When ZnFeS2 (space group P3m1) is calculated with r2SCAN, the volume is 19 Å³ per atom.
We ran r2SCAN, from the Fermi surface on LiScSi (space group P-62m) and found that its mean plasma frequency is 1.65 eV.
When SnGeF4 (space group P21) is calculated with optB86b-vdW, the density is 4.47 g/cm³ and the energy above competing phases is 0 meV/atom.
We ran r2SCAN on KAlGe (space group P4/nmm) and found that its volume is 25 Å³ per atom.
We ran r2SCAN on Na2(NO2)(NO3) (space group C2) and found that its static dielectric constant is 6.
We ran r2SCAN+U on Sr2Hg2FeO5 (space group R-3m) and found that its density is 6.51 g/cm³ and its energy above competing phases is 71 meV/atom.
We ran r2SCAN+rVV10 on delta-HfN and found that its volume is 12 Å³ per atom. Experiment gives it a volume of 11.53 Å³/atom (diffraction).
We ran anisotropic Eliashberg theory in PBEsol on LaIrGe (space group I41md) and found that its superconducting temperature by anisotropic Eliashberg theory is 2.7 K. When it is measured, the superconducting temperature is 1.64 K (tI12 (LaPtSi)).
When Na2BeSiO4 (space group I-4) is calculated with HSE06, of the electrons alone, at long wavelengths, the refractive index is 1.575 and the birefringence is 0.012.
We ran r2SCAN+rVV10 on Ba2GeS4 (space group Pnma) and found that its computed band gap is 2.7 eV.
We ran r2SCAN+rVV10 on the (001) surface of Ca2InN (space group Cmcm) and found that its work function is 3.4 eV.
We ran r2SCAN with the coupling to phonons on La2TlH2 (space group I4/mmm) and found that its Sommerfeld coefficient γ in r2SCAN is 5.49 mJ/(mol K²).
We ran G0W0@HSE06 on Ca3PCl3 (space group Pm-3m) and found that its least direct gap by G0W0 from HSE06 is 4.05 eV and its excess of the least direct gap over the band gap by G0W0 from HSE06 is 0.00 eV.
When rhombohedral SbI3 (space group R-3) is calculated with HSE06, the computed band gap is 2.6 eV. Experimentally, it has a band gap of 2.3 eV.
When SnO2 (space group P42/nmc) is calculated with GW (G0W0@LDA), the computed smallest direct gap is 2.622 eV. As measured, SnO2 (P42/mnm) has a band gap of 3.6 eV (300 K, optical).
We ran PBEsol on α-Zr2N2S and found that its computed smallest direct gap is 1.562 eV.
We ran r2SCAN on Y4N2Te3 (space group C2/m) and found that its formation energy is -1.8 eV per atom.
We ran r2SCAN on Mn2TlAsTe (space group I4mm) and found that its largest atomic moment is 4.01 μB, its magnetisation is 0.00 T and its lead of parallel spins over the best other order is -392.7 meV per magnetic atom.
We ran r2SCAN+rVV10 on ScC2O3 (space group P-1) and found that its density is 2.67 g/cm³ and its cohesive energy is 6.58 eV/atom.
We ran r2SCAN on CuScS2 (space group P1) (spin-paired calculation) and found that its density is 3.91 g/cm³ and its cohesive energy is 4.93 eV/atom.
When LaRuGe (space group P4/nmm) is calculated with r2SCAN, the net magnetic moment is 0.0 μB per atom.
When AlB2-type ZrB2 is calculated with PBE, the lowest optical phonon at the zone centre (negative if imaginary) is 451.1 cm⁻¹.
We ran r2SCAN on TiTaW2 (space group P4mm) and found that its resistivity times mean free path, ρλ (in the basal plane) is 5.386 10⁻¹⁶ Ω m² and its resistivity times mean free path, ρλ (along c) is 8.492 10⁻¹⁶ Ω m².
When La2Yb3Br12 (space group P-3) is calculated with PBE, the density is 5.69 g/cm³, the energy above competing phases is 61 meV/atom and the cohesive energy is 3.68 eV/atom.